DFT results

C7H3ClN2O2 (P-1), 1.5 GPa
functional: HSE06+D3(BJ)
volume per atom: 11.3 Å^3/atom
observed: C7H3ClN2O2 (P-1) at ambient pressure: volume = 12.91 Å³/atom (294 K, diffraction)

α-SnS (Pnma), -1.5% biaxial strain in the (001) plane
functional: PET-OMat-S (machine-learned potential)
volume per atom: 25.5 Å^3/atom
observed: unstrained SnS (Pnma): volume = 24.19 Å³/atom (diffraction)

Pt3RuTh2Si4 (P-4m2)
functional: r²SCAN
volume per atom: 17.6 Å^3/atom

Zn2GeSiSb3As (P1)
functional: PET-OMAD-S (machine-learned potential)
volume per atom: 26.1 Å^3/atom